Formula, Symmetry, experimental value, Functional, Remark, Result
C8H22MnSi2, P-1, -, r²SCAN+rVV10, -, energy offset ΔE to the next same-spin valence band 0.17 eV
BiSb3Se6, Cm, -, PET-OMAD-S+D3(BJ) (machine-learned potential), -, bulk modulus 44 GPa
Tb3Fe5O12, Ia-3d, -, optB88-vdW, 4f levels left out, calculated band gap 0.6 eV
CaSO4, P6222, "CaSO4 (anhydrite, Cmcm): shear modulus 29.1 GPa (isotropic polycrystal average), Young's modulus 87 GPa", r2SCAN meta-GGA, -, modulus of elasticity in shear 37 GPa; Young's modulus 94 GPa
Ba2SrAu, Pnna, -, r2SCAN meta-GGA, -, barium 5p occupation number per atom 6.0; occupied Ba 5p band centre relative to EF -14.71 eV; gold 5d occupation number per atom 9.8; occupied Au 5d band centre relative to EF -4.98 eV
MgNiP, P4/nmm, -, r2SCAN meta-GGA, -, modulus of elasticity in shear 62.0 GPa; Young's modulus 158 GPa; Poisson's ratio 0.27; volumetric mass density 4.51 g/cm^3; bulk modulus of elasticity 116 GPa; universal anisotropic index 0.13
indium tantalate, Cmmm, "InTaO4 (P2/c): bulk modulus 179 GPa (powder, X-ray diffraction under pressure)", r2SCAN meta-GGA, -, bulk modulus 199 GPa
BaCa4Si3, P4/mmm, -, r2SCAN meta-GGA, -, "plasma frequency ωp 1.53 eV; vF,rms 2.47 ×10⁵ m/s; bulk resistivity × electron mean free path 54.9 ×10⁻¹⁶ Ω m²; ħω_p,min 0.85 eV; largest principal plasma frequency 1.78 eV; ρλ along the most favorable axis 41.1 ×10⁻¹⁶ Ω m²"
CaRuF6, R-3, -, r2SCAN meta-GGA, -, m(Ru) 1.19 Bohr magnetons
Ba2Zn2Al, C2/m, -, r2SCAN meta-GGA, -, main component Vzz of the EFG tensor at Al -0.36 ×10²¹ V/m²; Al quadrupolar asymmetry parameter ηQ 0.51; magnitude of the Al quadrupole coupling constant 1.29 MHz; highest pure quadrupole resonance frequency of aluminum 0.371 MHz
CaIrRhO6, P312, -, r2SCAN meta-GGA, -, cell volume per atom 13 Å^3/atom
BaAu2SnS4, C2221, -, r²SCAN with spin–orbit coupling, "The undoped crystal's own electrons and holes change the coefficient by 10 μV/K or more up to 10¹⁸ per cm³ at 900 K, and the second set's often at heavier doping and lower temperature too. Those values hang on the gap, and on giving electrons and holes the same relaxation time. r2SCAN usually makes a gap too narrow. HSE06 gives these bands a gap of 1.40 eV", Seebeck coefficient S of the undoped material at 600 K -101 uV/K; Seebeck coefficient S of the undoped material at 900 K -35 uV/K